DFT results

r2SCAN+rVV10 run on triclinic GeCPH6Cl3 (P1) finished: calculated E_gap = 3.43 eV
HSE03 run on tetragonal LaTa2Ru3 (P4/mmm) finished: calculated E_gap = 0.00 eV
r2SCAN run on Y2NiIrB2N2 (P-4m2) finished: calculated E_gap = 0.00 eV
MS0 run on La2AgSi (Fm-3m) finished: calculated E_gap = 0.00 eV
vdW-DF-cx run on tetragonal Ni5GaSe2 (I4/mmm), (001)-plane biaxial strain: -3% finished: calculated E_gap = 0.00 eV
r2SCAN run on hexagonal Ba2Au3Zn6 (P-62m) finished: calculated E_gap = 0.00 eV
HSE06 run on rhombohedral FeF3 (R-3) finished: calculated E_gap = 5.17 eV
r2SCAN run on monoclinic CoMo2S4 (C2/c) finished: calculated E_gap = 0.09 eV
r2SCAN+U+rVV10 run on monoclinic Rb2WCl4F2 (C2/m) finished: calculated E_gap = 2.00 eV
PBEsol-1/2 run on δ-Er2S3 (P21/m), on the r2SCAN structure (remark: 4f levels left out) finished: calculated E_gap = 2.83 eV; vs experiment: band gap 2.58 eV (monoclinic, single crystal)
r2SCAN run on alpha-ZnP2 (P4_32_12) finished: calculated E_gap = 1.63 eV; vs experiment: band gap 2.21 eV (optical spectra)
HSE06 run on trigonal Mo3SeCl7 (P3m1) finished: calculated E_gap = 2.39 eV
LDA run on NaLiZnSe2 (P3m1) finished: calculated E_gap = 0.92 eV
DD-RSH-CAM run on BeTe (F-43m), +1% uniaxial strain along [001], other dimensions held finished: calculated E_gap = 2.87 eV; vs experiment: unstrained BeTe (F-43m): band gap 2.8 eV (indirect)
r2SCAN run on CuAuSe3S (P21/m) finished: calculated E_gap = 0.20 eV
HSE06 run on triclinic C36H22F10 (P-1) finished: calculated E_gap = 2.00 eV
HSE06 run on trigonal Rb3Am(PO4)2 (P-3m1) finished: calculated E_gap = 3.51 eV
v2-sregTM run on rhombohedral AuSn2Sb (R-3m) finished: calculated E_gap = 0.00 eV
DSH run on BaZrO3 (I4/mcm), -3% biaxial strain in the (001) plane finished: calculated E_gap = 6.12 eV; vs experiment: unstrained BaZrO3 (cubic perovskite, Pm-3m): band gap 4.76 eV (UV-visible transmittance)
r2SCAN run on cubic Hf8C7 (Fm-3m) finished: calculated E_gap = 0.00 eV
HSE06 run on hexagonal Sc3TiP2 (P6_3/mmc), P = 6 GPa finished: calculated E_gap = 0.00 eV
HISS run on cubic Ce3Te4 (I-43d) finished: calculated E_gap = 0.00 eV
HSE06 run on orthorhombic NiCo2O6 (Cmce) finished: calculated E_gap = 2.15 eV
HSE06 run on hexagonal KAl3Ge2O9 (P6_3/mmc) finished: calculated E_gap = 5.79 eV